Compound, Symmetry, System, observed, Theory, Remark, Result
Na8GeAs4, Fd-3m, interstitial H, -, HSE06 hybrid DFT, -, transition level ε(0/+) measured from the VBM 0.68 eV; transition level ε(0/+) measured down from the CBM 0.02 eV
BaLa intermetallic, P4/nmm, -, -, r2SCAN meta-GGA, -, L* value 81; CIE 1976 a* coordinate 1; CIELAB b* 0.00; metric chroma C*ab 1
Ag3PoF7, Cm, -, -, r2SCAN meta-GGA, -, calculated minimum direct energy gap 2.63 eV; calculated Eg (with SOC) 2.34 eV
CaCu3V4O12 (calcium copper vanadium oxide), R-3, -, CaCu3V4O12 (Im-3): volume = 9.66 Å³/atom (diffraction), r2SCAN+U, -, V/N 9.7 A^3/atom
Na2HPS4, P1, -, -, HSE06 hybrid DFT, -, calculated energy band gap 3.57 eV
amorphous Ge31Sb11S58, -, -, -, r2SCAN+rVV10, a learned potential made the glass, electronic dielectric constant εel 6.91; εs 13.9
C4H5N3, Cmc21, -, -, r2SCAN+rVV10, -, mean net atomic charge of C from Bader analysis 0.71 e; mean net atomic charge of H from Bader analysis 0.18 e; mean net atomic charge of N from Bader analysis -1.25 e
MnNi4Ge, C2/m, "(100) surface, 15.0 Å film", -, r2SCAN+rVV10, -, magnetic moment per atom 0.85 μB/atom
LiAgPuBr6 (lithium silver plutonium bromide), P-31c, -, -, r2SCAN+U, -, 4d-projected electron count per Ag site in the occupied bands 9.9; occupied Ag 4d band centre relative to the VBM -1.92 eV; 6d-projected electron count per Pu site in the occupied bands 2.3; 5f-projected electron count per Pu site in the occupied bands 4.9; occupied Pu 5f band centre relative to the VBM -2.15 eV; 4p-projected electron count per Br site in the occupied bands 5.3
Ag2SrCdCl6 (silver strontium cadmium chloride), R3, -, -, rev-vdW-DF2, -, calculated minimum vertical band gap 2.107 eV
AsClF2, Ama2, -, -, r2SCAN+rVV10, -, effective mass of electrons 0.96 m0
CoCu2Al2 intermetallic, I4mm, "Ni-on-Co substitution (Ni(Co)), 1/5 substitution", -, r2SCAN meta-GGA, -, energy of substitution -0.65 eV